Simulation summary

## PuCs₂BrCl₅ (Cm)
PBEsol+U results
largest spin moment on one atom: 4.030 μB

## ZrWSi₂ (P2₁/m)
r2SCAN+SOC results
calculated band gap: 0.00 eV

## CdSnS (P3m1), +2.4% biaxial strain in the (0001) plane
CHGNet 0.3.0 (machine-learned potential) results
volume: 24.9 Å³/atom

## Ca₂SnO₄(010)/AgGaSe₂(101) heterojunction
r2SCAN+rVV10 with HSE06 band edges results
valence offset (film less substrate): -2.64 eV
conduction offset (film less substrate): 0.44 eV

## InIr₃Sc₄ (P4/mmm)
DFT (r2SCAN) results
unscreened plasma energy of free electrons: 4.37 eV
least unscreened plasma energy over polarisations: 3.78 eV
lowest plasmon: 13.22 eV
plasmonic quality −ε1/ε2 at 633 nm: 0.35
sunlight absorbed by an opaque piece: 43 %
daylight through a 10 nm film: 46 %

## Pb₄Ag₃F₁₂ (Im-3)
DFT (r2SCAN) results
site moments (Ag): 0.19 μB
site moments (F): 0.03 μB

## Sn₂Cu₂La (C2/m)
DFT (r2SCAN) results
quadrupole coupling size (Cu): 5.08 MHz
highest NQR line (Cu): 2.78 MHz
field gradient Vzz (Sn): 17.3 ×10²¹ V/m²
field gradient's asymmetry (Sn): 0.66

## Co₁₇Y₂ (R-3m)
r2SCAN + spin-orbit coupling results
spin magnetisation: 1.40 T
observed: saturation magnetisation = 1.26 T (Th2Zn17 type)

## non-crystalline (In₂O₃)₀.₅₁₇(Ga₂O₃)₀.₁₇₈(ZnO)₀.₁₆₉(SnO₂)₀.₁₃₆
r2SCAN+rVV10 results
remark: a learned potential made the glass
density: 6.510 g/cm³
Young's modulus: 117.097 GPa
mean coordination of the cations: 5.320
mean bond length: 2.090 Å
formation energy: -1.817 eV/atom

## Sn₄AuNi₂(10-11) slab (R-3m), terminated by Sn over Sn and Ni
DFT (r2SCAN) results
tensile surface stress averaged over directions: 0.5 N/m

## Bi3W2SbO12 (P1)
DFT (r2SCAN) results
electron density of states mass: 3.2 m_e
effective density of conduction states at 300 K: 1.5e+20 per cm³
distance to the next conduction band: 0.83 eV
hole mass: 4.1 m_e
hole density of states mass: 5.2 m_e
effective density of valence states at 300 K: 3e+20 per cm³

## ZnSrOS (Pbca)
DFT (r2SCAN) results
energy above hull: 9 meV/atom
cohesive energy: 4.31 eV/atom
density: 4.28 g/cm³

## AlRhRuTi (P4mm)
PET-OMAD-S (machine-learned potential) results
remark: without LO-TO splitting
highest zone-center phonon: 396 cm-1

## TaScS₄ (P2/m), +1.6% biaxial strain in the (100) plane
r2SCAN+rVV10 results
calculated band gap: 0.47 eV

## Cu₃Sr₂O₅ (Cmmm)
DFT (r2SCAN) results
highest phonon frequency: 633 cm-1
highest longitudinal phonon frequency at gamma: 633 cm-1
mean phonon frequency: 280 cm-1
Debye temperature of the mean phonon frequency: 537 K
widest phonon gap: 0 cm-1
zero point energy: 52.0 meV/atom

## ZnZrHf₂N(130) slab (Cmcm)
DFT (r2SCAN) results
work function: 3.84 eV

## Ba2CdCl6 (P21/c)
r2SCAN+rVV10 results
energy above hull: 12 meV/atom
cohesive energy: 4.00 eV/atom
density: 3.92 g/cm³

## V₈BaO₂₁ (P-1), Hᵢ
r2SCAN with HSE06 band edges results
transition level below conduction band (+1/0): 0.05 eV

## Co₃TeO₆ (R3)
DFT-PBEsol results
remark: not the ground state
density of states within about 0.4 eV of the Fermi level: 0.870 states/eV per atom
largest spin moment on one atom: 2.556 μB
observed: ordered moment = 2.87 μB (for Co, 1.5 K, neutron powder diffraction)

## PtGe₂ (Pnnm), +1% biaxial strain in the (001) plane
DFT-PBEsol results
volume: 17.6 Å³/atom
observed: unstrained PtGe2 (Pnnm): volume = 17.39 Å³/atom (diffraction)

## PbGeSi₆ (Cm)
DFT (r2SCAN) results
lowest optical phonon at the zone centre (negative if imaginary): 53.33 cm⁻¹

## Pb₂O₃ (P2₁/c), electrons as charge carriers
r2SCAN + spin-orbit coupling results
Seebeck coefficient at 900 K (doping 1e+18 per cm³): -709 μV/K
Seebeck coefficient at 900 K (doping 1e+19 per cm³): -519 μV/K
Seebeck coefficient at 900 K (doping 1e+20 per cm³): -320 μV/K
Seebeck coefficient at 900 K (doping 1e+21 per cm³): -123 μV/K

## MoRb₂OF₅ (I4mm)
hybrid DFT (HSE06) results
calculated least direct gap: 3.30 eV

## LaBa₃Sb₂O₉ (P-3m1)
DFT (r2SCAN) results
electrons per atom (filled shells, Ba 5p): 5.9
band centre from the Fermi level (filled shells, Ba 5p): -14.10 eV
electrons per atom (filled shells, La 5d): 1.3
band centre from the Fermi level (filled shells, La 5d): -5.35 eV
electrons per atom (filled shells, La 4f): 0.3
band centre from the Fermi level (filled shells, La 4f): -4.43 eV